Values from experiment

Experiment gives ScSi2 (P6/mmm, 3 atoms per cell, diffraction) a volume of the conventional unit cell of 44.9 Å³.
Experiment gives Bi2Pt (Pa-3, Z = 4, 298 K, X-ray powder diffraction) a volume of the conventional unit cell of 300.8 Å³.
Experiment gives NaNO3 (nitratine, calcite type, R-3c, hexagonal axes, 30 atoms per cell) a volume of the conventional unit cell of 372.7 Å³.
Experiments find that PdS2 (Pbca, Z = 4, powder) has a volume of the conventional unit cell of 227.8 Å³.
Experiment gives SrTl2 (P63/mmc, Z = 2, powder, diffraction) a volume of the conventional unit cell of 183.2 Å³.
Experiment gives MoB (α, MoB type, I41/amd, 16 atoms per cell) a volume of the conventional unit cell of 164.1 Å³.
Experiment gives MnH4C2O6 (C2/c, Z = 4, 296 K, diffraction) a volume of the conventional unit cell of 519.7 Å³.
Experiments find that NaMgF3 (Pnma, 20 atoms per cell, 25 K, diffraction) has a volume of the conventional unit cell of 223 Å³.
Experiment gives LaBiPt (F-43m, Z = 4) a volume of the conventional unit cell of 318.6 Å³.
Experiment gives SbNSr3 (cubic antiperovskite, Pm-3m, Z = 1) a volume of the conventional unit cell of 138.4 Å³.
Experiments find that C7H9ClN (C2, Z = 4, 100 K, diffraction) has a volume of the conventional unit cell of 707.2 Å³.
Experiments find that Ba2Cu3Cl2O4 (I4/mmm, Z = 2, diffraction) has a volume of the conventional unit cell of 420.3 Å³.
Experiment gives Ba2V2ZnO8 (P21/c, Z = 4, diffraction) a volume of the conventional unit cell of 786.1 Å³.
Experiments find that Rb2S (CaF2 type (C1), Fm-3m, Z = 4) has a volume of the conventional unit cell of 445.9 Å³.
Experiments find that GdI3 (BiI3 type, R-3, hexagonal axes, 24 atoms per cell) has a volume of the conventional unit cell of 1025 Å³.
Experiments find that CaH13C3PO11 (P21, Z = 2, 85 K, diffraction) has a volume of the conventional unit cell of 539.8 Å³.
Experiment gives KGaO2 (Pbca, Z = 16, diffraction) a volume of the conventional unit cell of 964.3 Å³.
Experiments find that Fe3Al (DO3, Fm-3m, Z = 4, quoted for 25-35 at.% Al) has a volume of the conventional unit cell of 193.1 Å³.
Experiment gives Y2TeO6 (P212121, 36 atoms per cell, 293 K, diffraction) a volume of the conventional unit cell of 470.7 Å³.
Experiment gives Mn3Rh (Pm-3m, Z = 1) a volume of the conventional unit cell of 55.31 Å³.
Experiments find that LiC12 (second-stage graphite intercalation compound, P6/mmm, 13 atoms per cell) has a volume of the conventional unit cell of 112.5 Å³.
Experiment gives La2O3 (cubic C-type (bixbyite), Ia-3, 80 atoms per cell) a volume of the conventional unit cell of 1470 Å³.
Experiment gives Fe2O3 (alpha-Fe2O3 hematite (corundum type), R-3c, hexagonal axes, Z = 6) a volume of the conventional unit cell of 302.7 Å³.
Experiment gives Se (hexagonal (hP3), P3121, 3 atoms per cell) a volume of the conventional unit cell of 81.86 Å³.
Experiments find that PbO (PbO type, P4/nmm, Z = 2) has a volume of the conventional unit cell of 78.8 Å³.
Experiment gives RbGdH2S2O9 (P21/c, Z = 4, diffraction) a volume of the conventional unit cell of 781 Å³.
Experiments find that C3H3Cl (P-1, 42 atoms per cell, 118 K, diffraction) has a volume of the conventional unit cell of 462.5 Å³.
Experiment gives AgAu2F8 (P21/c, 22 atoms per cell, diffraction) a volume of the conventional unit cell of 316.3 Å³.
Experiments find that Mn2VGa (Fm-3m, Z = 4, diffraction) has a volume of the conventional unit cell of 226.4 Å³.
Experiment gives Cs2NaAsO4 (P21/m, Z = 2, diffraction) a volume of the conventional unit cell of 308.4 Å³.
Experiment gives Sm4CdNi (F-43m, 96 atoms per cell, Guinier powder X-ray diffraction) a volume of the conventional unit cell of 2565 Å³.
Experiments find that Rb2BiI5O15 (Aem2, Z = 4, 298 K, diffraction) has a volume of the conventional unit cell of 1598 Å³.